Measured properties

When ZrRu2 (C14, P63/mmc, 12 atoms per cell) is measured, the volume of the conventional unit cell is 193.6 Å³, or 16.13 Å³ per atom.

When KZnF3 (cubic perovskite, Pm-3m, Z = 1, X-ray diffraction) is measured, the volume of the conventional unit cell is 66.68 Å³, or 13.34 Å³ per atom.

Researchers measured CrTe (NiAs type, P63/mmc, Z = 2, composition may deviate from nominal) and found that its volume of the conventional unit cell is 83.66 Å³, or 20.91 Å³ per atom.

Researchers measured KBr (rock-salt, Fm-3m, Z = 4) and found that its volume of the conventional unit cell is 285.5 Å³, or 35.69 Å³ per atom.

Researchers measured CdO (Fm-3m, 8 atoms per cell) and found that its volume of the conventional unit cell is 103.8 Å³, or 12.98 Å³ per atom.

Researchers measured LaYbS3 (Cmcm, 20 atoms per cell, diffraction) and found that its volume of the conventional unit cell is 471.6 Å³, or 23.58 Å³ per atom.

When RuS2 (C2 (pyrite type), Pa-3, 12 atoms per cell) is measured, the volume of the conventional unit cell is 172.8 Å³, or 14.40 Å³ per atom.

When TlCu2O2 (Imma, Z = 4, diffraction) is measured, the volume of the conventional unit cell is 299.7 Å³, or 14.99 Å³ per atom.

When HfOs2 (C14, P63/mmc, Z = 4) is measured, the volume of the conventional unit cell is 197.1 Å³, or 16.42 Å³ per atom.

When HoAuSn (MgAgAs type, F-43m, 12 atoms per cell, X-ray powder diffraction) is measured, the volume of the conventional unit cell is 290.6 Å³, or 24.22 Å³ per atom.

When ZrI4O12 (P4/n, Z = 2, diffraction) is measured, the volume of the conventional unit cell is 526 Å³, or 15.47 Å³ per atom.

Researchers measured RuAs (Pnma, 8 atoms per cell, powder X-ray diffraction) and found that its volume of the conventional unit cell is 120.5 Å³, or 15.06 Å³ per atom.

Researchers measured CaTeO3 (P21/c, 60 atoms per cell, diffraction) and found that its volume of the conventional unit cell is 1014 Å³, or 16.89 Å³ per atom.

When TiCo2 (hexagonal, P63/mmc, Z = 8) is measured, the volume of the conventional unit cell is 297.8 Å³, or 12.41 Å³ per atom.

When Ti (β (bcc), Im-3m, 2 atoms per cell, high-temperature phase) is measured, the volume of the conventional unit cell is 36.43 Å³, or 18.21 Å³ per atom.

When NaLuO2 (R-3m, hexagonal axes, Z = 3) is measured, the volume of the conventional unit cell is 157.6 Å³, or 13.14 Å³ per atom.